First-principles data

## ZrPd2Cu (space group I4/mmm)
MS0 results
formation energy: -0.68 eV per atom

## rhombohedral KAg2AsCl6 (space group No. 148)
DFT (PBEsol) results
formation energy: -0.85 eV per atom

## rhombohedral PtNi2Te3Se3 (space group No. 146)
SOGGA11 results
remark: doubtful: it includes the strain energy of another functional's geometry
formation energy: -0.28 eV per atom

## triclinic K3Ge(OH)S3·H2O (space group No. 2)
r2SCAN+rVV10 results
formation energy: -1.26 eV per atom

## tetragonal AgCdAlTe3 (space group No. 122)
DFT (r2SCAN) results
formation energy: -0.47 eV per atom

## orthorhombic Au4SnGeSb2 (space group No. 74), Imma site ordering, fraction of unlike pairs = 62%
hybrid DFT (HSE06) results
remark: doubtful: it includes the strain energy of another functional's geometry
formation energy: 0.06 eV per atom

## tetragonal LuMoO4 (space group No. 88)
DFT (r2SCAN) results
formation energy: -2.87 eV per atom

## tetragonal CdSn8 (space group No. 139)
DFT (PBEsol) results
formation energy: 0.02 eV per atom

## tetragonal TiTa2Si2 (space group No. 127)
DFT (PBEsol) results
formation energy: -0.74 eV per atom

## tetragonal ScHfFeRu (space group No. 99)
DFT (r2SCAN) results
formation energy: -0.37 eV per atom

## Zn2AgS4 (space group Fd-3m)
DFT (LDA) results
remark: doubtful: it includes the strain energy of another functional's geometry
formation energy: -0.21 eV per atom

## orthorhombic GdScS3 (space group No. 62)
DFT (r2SCAN) results
formation energy: -2.28 eV per atom

## La2PdO5 (space group I4/m)
DFT (r2SCAN) results
formation energy: -2.46 eV per atom

## PtxW1−xSe2 (x = 0.952) (space group No. 164), randomly substituted solid solution
r2SCAN+rVV10 results
formation energy: -0.42 eV per atom

## orthorhombic LaNbPt2Sn2 (space group No. 31)
DFT (r2SCAN) results
formation energy: -0.87 eV per atom

## tetragonal Mg2Ni (space group No. 140)
DFT (PBEsol) results
formation energy: -0.15 eV per atom
lab value: Mg2Ni (P6222): formation enthalpy -36.3 kJ/mol (calorimetry)

## tetragonal Ti3RuIr2 (space group No. 123)
DFT (r2SCAN) results
formation energy: -0.87 eV per atom

## C2BrNO (space group P-1)
SevenNet-l3i5+D3(BJ) (machine-learned potential) results
formation energy: -0.04 eV per atom

## tetragonal RuPd3In4 (space group No. 123)
DFT (r2SCAN) results
formation energy: -0.44 eV per atom

## orthorhombic OsCl2F2 (space group No. 65)
r2SCAN+rVV10 results
formation energy: -1.31 eV per atom

## tetragonal Rh2IrAu (space group No. 123)
DFT (r2SCAN) results
formation energy: 0.05 eV per atom

## monoclinic Fr6H5Br (space group No. 12)
r2SCAN+rVV10 results
formation energy: -0.49 eV per atom

## rhombohedral Mg3Pb4S3Se4 (space group No. 160)
mBEEF results
remark: doubtful: it includes the strain energy of another functional's geometry
formation energy: -0.86 eV per atom

## Cu5AuZn7 (space group Imm2)
DFT (r2SCAN) results
formation energy: -0.07 eV per atom